First-principles data

Ag8Al (space group I4/mmm, No. 139) was studied in r2SCAN, where its energy above hull (E_hull) equals 24 meV atom⁻¹, its cohesive energy equals 2.96 eV/atom, its total density of states (TDOS) at EF equals 0.27 per eV per atom, its unenhanced Sommerfeld coefficient γ equals 5.76 mJ/(mol K²) and its D_calc equals 9.65 g/cm^3.

K4CdP2 (space group R-3m, No. 166) was studied in r²SCAN+rVV10, where its constant-volume heat capacity at 50 K equals 81.9 J/(mol K), its constant-volume heat capacity at 100 K equals 132.3 J/(mol K), its constant-volume heat capacity at 200 K equals 160.3 J/(mol K), its constant-volume heat capacity at 298 K equals 167.3 J/(mol K), its constant-volume heat capacity at 600 K equals 172.9 J/(mol K) and its constant-volume heat capacity at 1000 K equals 173.6 J/(mol K).

PtAu2Zn8 (space group C2/m, No. 12) was studied in r2SCAN, where its energy above hull (E_hull) equals 104 meV atom⁻¹, its cohesive energy equals 2.38 eV/atom, its total density of states (TDOS) at EF equals 0.25 per eV per atom, its unenhanced Sommerfeld coefficient γ equals 6.5 mJ/(mol K²), its D_calc equals 10.64 g/cm^3 and its formation energy with SOC equals -0.175 eV/atom.

L12 Pd3Sn (space group Pm-3m) was studied in PBEsol (remark: doubtful: differences from other cells or methods may come from unequal k-meshes, smearings or other settings), where its average linear CTE at room temperature equals 12.02 ppm/K, its overall Grueneisen parameter (T = 300 K) equals 2.547, its CP(T = 300 K) equals 98.76 J/(mol K) and its S at 298.15 K equals 151.16 J/(mol K). Experimentally, it has a linear thermal expansion coefficient of 12.8 10⁻⁶/K (293 K).

PbZrO4 (space group I41/a) was studied in a learned potential, harmonic, at constant volume, without any electrons' part, on a structure that the potential relaxed and DFT didn't, where its harmonic heat capacity at 298 K by a learned potential equals 115.2 J/(mol K).

delafossite CuAlO2 (space group R-3m) was studied in harmonic phonons in HSE06 (as a correction to r²SCAN's), where its phonon entropy at 298 K calculated with the HSE06 hybrid functional equals 64.4 J/(mol K), its heat capacity at 298 K in the harmonic approximation (HSE06) equals 70.4 J/(mol K), its first phononic band gap edge ratio ω_top/ω_bottom from HSE06 (1 when there is no gap) equals 1, its highest zone-centre mode wavenumber from HSE06 neglecting LO/TO splitting equals 773 cm⁻¹, its largest imaginary phonon frequency (HSE06, given as negative, 0 if none) equals 0 cm⁻¹ and its minimum Γ-point optical mode frequency with the HSE06 hybrid functional (imaginary modes negative) equals 152 cm⁻¹. In experiments on it, the standard entropy is 67 J/(mol K) (298 K) and the highest zone-centre phonon is 773 cm⁻¹ (delafossite 3R, powder, 300 K, Raman spectroscopy).

Within r2SCAN, Sr6CaMg (space group I4/mmm) is found to have an energy above hull (E_hull) of 52 meV atom⁻¹, a cohesive energy of 1.80 eV/atom, a total density of states (TDOS) at EF of 0.91 per eV per atom, an unenhanced Sommerfeld coefficient γ of 17.12 mJ/(mol K²) and a D_calc of 2.45 g/cm^3.

V15Mo (space group Cmmm) was studied in r2SCAN, where its energy above hull (E_hull) equals 14 meV atom⁻¹, its cohesive energy equals 4.75 eV/atom, its total density of states (TDOS) at EF equals 1.45 per eV per atom, its unenhanced Sommerfeld coefficient γ equals 54.9 mJ/(mol K²) and its D_calc equals 6.59 g/cm^3.

Within r2SCAN, MnPF (space group P-1, No. 2) is found to have a S_vib(50 K) of 6.3 J/(mol K), a S_vib(100 K) of 22.5 J/(mol K), a S_vib(200 K) of 55.5 J/(mol K), a S_vib(298 K) of 80.4 J/(mol K), a S_vib(600 K) of 129.6 J/(mol K) and a S_vib(1000 K) of 167.1 J/(mol K).

Within PBEsol+DMFT, TiWInC (space group P-6m2) is found to have an electronic heat capacity coefficient of 5.216 mJ/(mol K²).

Within r2SCAN, NbV2Co9 (space group P4/mmm) is found to have an energy above hull (E_hull) of 48 meV atom⁻¹, a cohesive energy of 4.88 eV/atom, a total density of states (TDOS) at EF of 0.57 per eV per atom, an unenhanced Sommerfeld coefficient γ of 16.1 mJ/(mol K²) and a D_calc of 8.96 g/cm^3.

Within r2SCAN, Ti2TaSn (space group Cmcm, No. 63) is found to have an energy above hull (E_hull) of 0.0 meV atom⁻¹, a cohesive energy of 5.45 eV/atom, a total density of states (TDOS) at EF of 0.86 per eV per atom, an unenhanced Sommerfeld coefficient γ of 8.08 mJ/(mol K²), a D_calc of 9.17 g/cm^3 and a formation energy with SOC of -0.297 eV/atom.

TiTaZrSi metallic glass (atomic ratio Ti:Ta:Zr:Si = 56:18:12:14) was studied in r2SCAN (remark: a learned potential made the glass; some cells are partly ordered), where its total density of states (TDOS) at EF equals 1 per eV per atom and its Sommerfeld parameter γ without mass enhancement equals 2.9 ×10⁻⁴ k_B/K per atom.

Within r²SCAN+rVV10, NaCl-type barium polonide (BaPo) is found to have a constant-volume heat capacity at 50 K of 35.6 J/(mol K), a constant-volume heat capacity at 100 K of 45.6 J/(mol K), a constant-volume heat capacity at 200 K of 48.8 J/(mol K), a constant-volume heat capacity at 298 K of 49.4 J/(mol K), a constant-volume heat capacity at 600 K of 49.8 J/(mol K) and a constant-volume heat capacity at 1000 K of 49.8 J/(mol K).

Within r2SCAN, LaAs2P3 (space group P21/m, No. 11) is found to have an energy above hull (E_hull) of 11 meV atom⁻¹, a cohesive energy of 3.96 eV/atom, a total density of states (TDOS) at EF of 0.05 per eV per atom, an unenhanced Sommerfeld coefficient γ of 0.72 mJ/(mol K²) and a D_calc of 4.70 g/cm^3.

β-cristobalite silica (SiO2) (space group I-42d, No. 122) was studied in PET-OMAD-S (machine-learned potential), where its average linear CTE at room temperature equals 13.01 ppm/K, its linear thermal expansion coefficient perpendicular to the c axis at room temperature equals 18.22 ppm/K, its c-axis coefficient of thermal expansion (CTE) at room temperature equals 2.581 ppm/K, its overall Grueneisen parameter (T = 300 K) equals 0.489, its CP(T = 300 K) equals 45.90 J/(mol K) and its S at 298.15 K equals 43.41 J/(mol K). As measured, SiO2 (alpha, P3121) has a heat capacity of 44.43 J/(mol K) (298 K) and a standard entropy of 41.84 J/(mol K) (298 K). As measured, SiO2 (amorphous) has a linear thermal expansion coefficient of 0.5 10⁻⁶/K (300 K). As measured, SiO2 (hexagonal) has a linear thermal expansion coefficient of 13.37 10⁻⁶/K (single crystal, in the basal plane, 298 K). As measured, SiO2 (low quartz, P3121) has a linear thermal expansion coefficient of 14 10⁻⁶/K (along c, 273 to 833 K). As measured, SiO2 (α-quartz, P3121) has a Grüneisen parameter of 0.668 (293 K, from measured expansion, bulk modulus and heat capacity).